Crystal & Space group & Case & experiment & Functional & Remark & Result \\
\hline
Fe$_3$Al$_4$ & I4/mmm & - & - & PBEsol+DMFT & - & electronic specific heat coefficient C$_{el}$/T 80.92 mJ/(mol K²) \\
VMnFeGa & F$\bar{4}$3m & - & - & DFT-r2SCAN & - & convex hull distance ΔE$_{hull}$ 49 meV atom⁻¹; cohesive energy (E$_{coh}$) 4.05 eV per atom; total density of states (TDOS) at E$_F$ 0.77 per eV per atom; Sommerfeld parameter γ from the bare DOS at E$_F$ 7.28 mJ/(mol K²); ρ 7.22 g/cm^3 \\
ScHfPtCu & F-43m & - & - & DFT-r2SCAN & - & convex hull distance ΔE$_{hull}$ 69 meV atom⁻¹; cohesive energy (E$_{coh}$) 5.70 eV per atom; total density of states (TDOS) at E$_F$ 0.65 per eV per atom; Sommerfeld parameter γ from the bare DOS at E$_F$ 6.16 mJ/(mol K²); ρ 11.48 g/cm^3; formation energy with SOC -0.716 eV per atom \\
LaRuGe$_3$ & I4mm & - & - & DFT-r2SCAN & - & convex hull distance ΔE$_{hull}$ 0.0 meV atom⁻¹; cohesive energy (E$_{coh}$) 5.03 eV per atom; total density of states (TDOS) at E$_F$ 0.39 per eV per atom; Sommerfeld parameter γ from the bare DOS at E$_F$ 4.55 mJ/(mol K²); ρ 7.63 g/cm^3 \\
NaCa$_2$Ga$_2$N$_2$F & I4/mmm & - & - & a learned potential, harmonic, at constant volume, without any electrons' part, on a structure that the potential relaxed and DFT didn't & - & constant-volume heat capacity C$_V$ at 298 K (MLIP, harmonic approximation) 172.8 J/(mol K) \\
Sc$_2$HfRh$_3$Ge$_3$ & Amm2 & - & - & DFT-r2SCAN & - & convex hull distance ΔE$_{hull}$ 0.0 meV atom⁻¹; cohesive energy (E$_{coh}$) 5.73 eV per atom; total density of states (TDOS) at E$_F$ 0.47 per eV per atom; Sommerfeld parameter γ from the bare DOS at E$_F$ 9.99 mJ/(mol K²); ρ 8.97 g/cm^3; formation energy with SOC -1.016 eV per atom \\
BaLa2O4 & Fd-3m & - & - & DFT-r2SCAN & - & vibrational entropy at 50 K 20.3 J/(mol K); vibrational entropy at 100 K 61.6 J/(mol K); vibrational entropy at 200 K 139.3 J/(mol K); vibrational entropy at 298 K 197.4 J/(mol K); vibrational entropy at 600 K 311.5 J/(mol K); vibrational entropy at 1000 K 399.0 J/(mol K) \\
AuPb$_2$ (Au → Co substitution at 2 of 8 Au sites) & - & - & - & DFT-r2SCAN & it fails the test of stability & volume change on formation from the elements -2.36 %; energy of formation ΔE$_f$ 0.0273 eV/atom; energy above the convex hull of competing phases 0.089 eV/atom \\
Sr$_3$AlO & Pm$\bar{3}$m & - & - & DFT-PBEsol & - & wavenumber of the lowest-lying optical phonon at the Brillouin zone centre (negative if imaginary) 81.43 cm⁻¹; linear CTE α$_{avg}$ (300 K) 16.17 ppm/K; Grüneisen γ(300 K) 1.391; heat capacity C$_p$ at 300 K 123.90 J/(mol K); entropy at 298.15 K 192.05 J/(mol K) \\
Co5Ir3 & C2/c & - & - & DFT-r2SCAN & - & convex hull distance ΔE$_{hull}$ 34 meV atom⁻¹; cohesive energy (E$_{coh}$) 5.59 eV per atom; total density of states (TDOS) at E$_F$ 0.90 per eV per atom; Sommerfeld parameter γ from the bare DOS at E$_F$ 16.88 mJ/(mol K²); ρ 14.76 g/cm^3; formation energy with SOC 0.027 eV per atom \\
LaNiCN & P4/nmm & - & - & DFT-r2SCAN & - & convex hull distance ΔE$_{hull}$ 171 meV atom⁻¹; cohesive energy (E$_{coh}$) 5.86 eV per atom; total density of states (TDOS) at E$_F$ 0.33 per eV per atom; Sommerfeld parameter γ from the bare DOS at E$_F$ 3.16 mJ/(mol K²); ρ 7.42 g/cm^3 \\
Co$_3$Cu & P4/mmm & - & - & PBEsol+DMFT & - & electronic specific heat coefficient C$_{el}$/T 40.32 mJ/(mol K²) \\
Ca3Pu2TaN6 & C2/m & - & - & DFT-r2SCAN & - & convex hull distance ΔE$_{hull}$ 19 meV atom⁻¹; cohesive energy (E$_{coh}$) 5.59 eV per atom; total density of states (TDOS) at E$_F$ 0.34 per eV per atom; Sommerfeld parameter γ from the bare DOS at E$_F$ 9.5 mJ/(mol K²); ρ 8.58 g/cm^3; formation energy with SOC -1.486 eV per atom \\
Pd6Al & R-3m & - & - & DFT-r2SCAN & - & convex hull distance ΔE$_{hull}$ 78 meV atom⁻¹; cohesive energy (E$_{coh}$) 4.35 eV per atom; total density of states (TDOS) at E$_F$ 0.82 per eV per atom; Sommerfeld parameter γ from the bare DOS at E$_F$ 13.44 mJ/(mol K²); ρ 10.66 g/cm^3 \\
La$_6$Au$_5$Ga & Immm & - & - & DFT-r2SCAN & - & convex hull distance ΔE$_{hull}$ 67 meV atom⁻¹; cohesive energy (E$_{coh}$) 4.43 eV per atom; total density of states (TDOS) at E$_F$ 0.70 per eV per atom; Sommerfeld parameter γ from the bare DOS at E$_F$ 19.9 mJ/(mol K²); ρ 9.72 g/cm^3; formation energy with SOC -0.813 eV per atom \\
Fe2CoB2 & Immm & at 5 GPa & - & PBEsol+DMFT & - & electronic specific heat coefficient C$_{el}$/T 39.830 mJ/(mol K²) \\
Ba2MnTe3 & Pnma & - & volume 36.36 Å³/atom (diffraction) & r2SCAN+rVV10 & - & mean atomic volume V$_{at}$ (T = 300 K) 36.83 Å3/atom; mass density at 300 K 5.35 g/cm^3; static-lattice bulk modulus 33 GPa; bulk modulus at 0 K 33 GPa; bulk modulus at 300 K 32 GPa; C$_p$(300 K) 149.4 J/(mol K) \\
Mo$_2$MnGaN & P4/mmm & - & - & DFT-r2SCAN & - & convex hull distance ΔE$_{hull}$ 128 meV atom⁻¹; cohesive energy (E$_{coh}$) 4.68 eV per atom; total density of states (TDOS) at E$_F$ 0.52 per eV per atom; Sommerfeld parameter γ from the bare DOS at E$_F$ 6.15 mJ/(mol K²); ρ 8.41 g/cm^3 \\
amorphous Ge39Se40Te21 & - & - & - & r2SCAN+rVV10 & a learned potential made the glass & vibrational entropy at 300 K 5.05 k_B per atom; zero-point energy per atom 25.5 meV atom⁻¹ \\
Hf$_5$TaVC$_3$ & P3m1 & - & - & PBEsol+DMFT & - & electronic specific heat coefficient C$_{el}$/T 38.04 mJ/(mol K²) \\
TiTa$_2$Al$_2$ & P4/mbm & - & - & PBEsol+DMFT & - & electronic specific heat coefficient C$_{el}$/T 8.125 mJ/(mol K²) \\
YTeSe & Immm & - & - & r2SCAN+rVV10 & - & convex hull distance ΔE$_{hull}$ 28 meV atom⁻¹; cohesive energy (E$_{coh}$) 4.85 eV per atom; total density of states (TDOS) at E$_F$ 0.17 per eV per atom; Sommerfeld parameter γ from the bare DOS at E$_F$ 1.20 mJ/(mol K²); ρ 5.93 g/cm^3; formation energy with SOC -1.667 eV per atom \\
CuSn (Sn → Ga substitution at 4 of 10 Sn sites) & - & - & - & DFT-r2SCAN & it fails the test of stability & volume change on formation from the elements -3.85 %; energy of formation ΔE$_f$ -0.0240 eV/atom; energy above the convex hull of competing phases 0.058 eV/atom \\
BaSr2Ag6 & P6/mmm & - & - & DFT-r2SCAN & - & convex hull distance ΔE$_{hull}$ 16 meV atom⁻¹; cohesive energy (E$_{coh}$) 2.81 eV per atom; total density of states (TDOS) at E$_F$ 0.36 per eV per atom; Sommerfeld parameter γ from the bare DOS at E$_F$ 7.65 mJ/(mol K²); ρ 6.40 g/cm^3 \\
CrPd2Ag & P4/mmm & - & - & DFT-r2SCAN & - & convex hull distance ΔE$_{hull}$ 41 meV atom⁻¹; cohesive energy (E$_{coh}$) 3.73 eV per atom; total density of states (TDOS) at E$_F$ 0.60 per eV per atom; Sommerfeld parameter γ from the bare DOS at E$_F$ 5.64 mJ/(mol K²); ρ 10.03 g/cm^3 \\
Nb$_4$CN$_3$ & Amm2 & - & - & PBEsol+DMFT & - & electronic specific heat coefficient C$_{el}$/T 9.192 mJ/(mol K²) \\
Sr$_2$CuO$_3$ & Immm & +1.5% biaxial strain in the (100) plane & - & PBEsol+DMFT & - & electronic specific heat coefficient C$_{el}$/T 2.820 mJ/(mol K²) \\
NiGa & C2/m & - & - & DFT-r2SCAN & - & convex hull distance ΔE$_{hull}$ 10 meV atom⁻¹; cohesive energy (E$_{coh}$) 4.14 eV per atom; total density of states (TDOS) at E$_F$ 0.42 per eV per atom; Sommerfeld parameter γ from the bare DOS at E$_F$ 1.98 mJ/(mol K²); ρ 8.35 g/cm^3 \\
CoCuIn & I4mm & at 8 GPa & - & PBEsol+DMFT & - & electronic specific heat coefficient C$_{el}$/T 5.316 mJ/(mol K²) \\
ZnInGaS$_4$ & I$\bar{4}$ & - & - & DFT-r2SCAN & - & constant-volume heat capacity (Cv, 50 K) 44.1 J/(mol K); constant-volume heat capacity (Cv, 100 K) 90.3 J/(mol K); constant-volume heat capacity (Cv, 200 K) 140.0 J/(mol K); constant-volume heat capacity (Cv, 298 K) 156.8 J/(mol K); constant-volume heat capacity (Cv, 600 K) 170.1 J/(mol K); constant-volume heat capacity (Cv, 1000 K) 172.9 J/(mol K) \\
L12 NbRu3 & Pm-3m & +2.4% uniaxial strain along [110], other dimensions held & - & PBEsol+DMFT & - & electronic specific heat coefficient C$_{el}$/T 13.248 mJ/(mol K²) \\
PtCu$_7$ & Fm$\bar{3}$m & - & - & DFT-r2SCAN & - & constant-volume heat capacity (Cv, 50 K) 52.8 J/(mol K); constant-volume heat capacity (Cv, 100 K) 128.0 J/(mol K); constant-volume heat capacity (Cv, 200 K) 176.8 J/(mol K); constant-volume heat capacity (Cv, 298 K) 188.8 J/(mol K); constant-volume heat capacity (Cv, 600 K) 196.8 J/(mol K); constant-volume heat capacity (Cv, 1000 K) 198.4 J/(mol K) \\